| compound | symmetry | case | functional | result | experiment |
|---|---|---|---|---|---|
| O3-NaRhO2 | R-3m | - | DFT (LDA) | cell volume per atom 10.3 Å3/atom | volume 10.75 Å³/atom (diffraction) |
| F6ScY | P-1 | - | DFT (r2SCAN) | enthalpy of formation -4.31 eV/atom | - |
| LaIn3 | Pm-3m | - | PET-OMAD-S (machine-learned potential) | G_Hill 27.34 GPa; Hill-averaged Young's modulus 70.90 GPa; stiffness matrix element C11 89.30 GPa; stiffness matrix element C12 42.50 GPa; stiffness matrix element C44 30.34 GPa; ν_VRH 0.297 | - |
| Ge3O10Ti2 | P-421m | - | DFT (r2SCAN) | calculated density 5.37 g/cm³; E_compound − E_competing phases 29 meV/atom; cohesive energy 5.69 eV/atom | - |
| AlB2-type B2Zr | - | under biaxial strain of -1.6% in the (11-20) plane | DFT-PBEsol | lattice constant a 3.122 angstrom; length of lattice vector c 3.450 angstrom; calculated density 6.368 g/cm³; average nearest-neighbor distance 2.023 angstrom; shortest B–X distance (X in the first shell) 1.790 angstrom; maximum first-shell B–neighbour separation r_max 1.823 angstrom | unstrained B2Zr (AlB2 type, P6/mmm): density 6.09 g/cm³ (X-ray density); unstrained B2Zr (P6/mmm): a = 3.169, c = 3.53 Å |
| CrLiS2 | P-3m1 | - | DFT (r2SCAN) | calculated density 3.25 g/cm³; E_compound − E_competing phases -79 meV/atom; cohesive energy 4.04 eV/atom | density 3.26 g/cm³ (ordered NiAs type, X-ray density, X-ray diffraction) |
| Al3As2P | P3m1 | under biaxial strain of +2% in the (10-10) plane | DFT (LDA) | computed min. direct gap 1.684 eV | - |
| 2H-BaMnO3 | P63/mmc | - | PBEsol+DMFT at 600 K, paramagnetic | maximum root-mean-square z component of the instantaneous local moment in DMFT 3.10 μ_B; max. long-lived local moment m_z (DMFT, PM phase) 2.9 μ_B; paramagnetic DFT+DMFT gap 1.6 eV | - |